DFT results

1. Y2CoRuGa intermetallic (space group #44): r²SCAN formation energy -0.41 eV per atom
2. La2LiSbO6 (space group #14): r²SCAN density 6.48 g/cm³, energy above competing phases -11 meV/atom, cohesive energy 5.77 eV/atom
3. RaB3O5Cl (space group #113): r²SCAN formation energy -2.66 eV per atom
4. Er3NiPd2Sn3 intermetallic (space group #189): PBE density 9.96 g/cm³, energy above competing phases -23 meV/atom, states at Fermi level 0.37 per eV per atom
5. ScAuAl intermetallic (space group #190): r²SCAN density 8.09 g/cm³, energy above competing phases -94 meV/atom, cohesive energy 4.51 eV/atom, states at Fermi level 0.40 per eV per atom
6. CdHgSeTe (space group #25): PBEsol bulk modulus 46 GPa
7. CaBr2F8 (space group #124): r²SCAN density 3.06 g/cm³, energy above competing phases -4 meV/atom, cohesive energy 2.90 eV/atom
8. RbVF6 (space group F-43m): r2SCAN+rVV10 volume 18.2 Å³ per atom
9. manganese rhodium germanide (Mn2RhGe) (space group #216): r²SCAN formation energy -0.34 eV per atom
10. Li2SiCl6 (space group Fm-3m): r²SCAN formation energy -1.41 eV per atom
11. magnesium nickel manganese fluoride (MgNiMn2F8) (space group #71): PBE volume 12.5 Å³ per atom
12. cubic strontium difluoride, under 10 GPa pressure: PET-OMAD-S (machine-learned potential) volume 14.3 Å³ per atom; vs experimental value: SrF2 (Fm-3m) at ambient pressure: volume 16.26 Å³/atom (diffraction)